First-principles data

HSE06 hybrid DFT run on ordered GeSe₀.₅S₀.₅ in Pmc2₁ finished: theoretical band gap = 1.38 eV [measured: GeSe0.5S0.5 (alloy, Pnma): band gap 1.28 eV (optical absorption)]
mBEEF run on In₃N₂P in P3m1, +3% uniaxial deformation along [112̄0] finished: theoretical band gap = 0.00 eV
PBE0 run on fluorite CaF₂ finished: theoretical band gap = 10.13 eV [measured: optical gap 11.2 eV (VUV reflectance)]
HSE06 hybrid DFT run on TaTi₂W₂Mo in Amm2 finished: theoretical band gap = 0.00 eV
r2SCAN meta-GGA run on ZrInSn₂ in P4/mmm finished: theoretical band gap = 0.00 eV
HSE06 hybrid DFT run on AgGaTeS in Cc finished: theoretical band gap = 1.63 eV
mBEEF run on Cd₃Sn₃S₄Se₂ in P3m1, using the Pb₃Sn₃S₄Se₂ cell parameters finished: theoretical band gap = 0.67 eV
HSE06 hybrid DFT run on K₂TlAsF₆ in P1 finished: theoretical band gap = 5.19 eV